Calculated properties

At the DD-RSH-CAM level, LiSb3O4Br2 (space group Amm2) ((100) biaxial strain, ε = +2%) shows a calculated band gap of 3.02 eV.
According to PBE0, Mg2Zn3S2Se3 (space group R3m) has a calculated band gap of 3.41 eV.
According to HSE06, AuRu2O3F6 (space group Cm) has a calculated band gap of 1.89 eV.
At the HSE06 level, B-site ordered inverse spinel nickel ferrite (space group P4122) shows a calculated band gap of 3.01 eV.
According to HSEsol, a (110) film of MgSc3In2 (about 8 Å thick, with Ga for the outermost In) has a calculated band gap of 0.00 eV.
Measurements on NiS (hexagonal NiAs-type, low-temperature phase, P63/mmc) find a band gap of 0.15 eV (single crystal, optical reflectivity). According to r2SCAN, NiS (nickel(II) sulfide) (space group F-43m) has a calculated band gap of 0.00 eV.
When unstrained CuAl (body-centered orthorhombic) is measured, the band gap is 0 eV (metallic, no gap). At the HISS level, CuAl (space group Pm-3m) (+2.4% biaxial strain in (001), no Poisson relaxation) shows a calculated band gap of 0.00 eV.
At the r2SCAN level, MgPd6Pt (space group Fm-3m) shows a calculated band gap of 0.00 eV.
At the HSE06 level, Cs2KScAt6 (space group Fm-3m) shows a calculated band gap of 3.10 eV.
According to r2SCAN, Rh8Ni (space group I4/mmm) has a calculated band gap of 0.00 eV.
At the AM05 level, ReIn (space group P6/mmm) shows a calculated band gap of 0.00 eV.
At the r2SCAN level, Ca2Pt3Ge5 (space group Cmc21) shows a calculated band gap of 0.00 eV.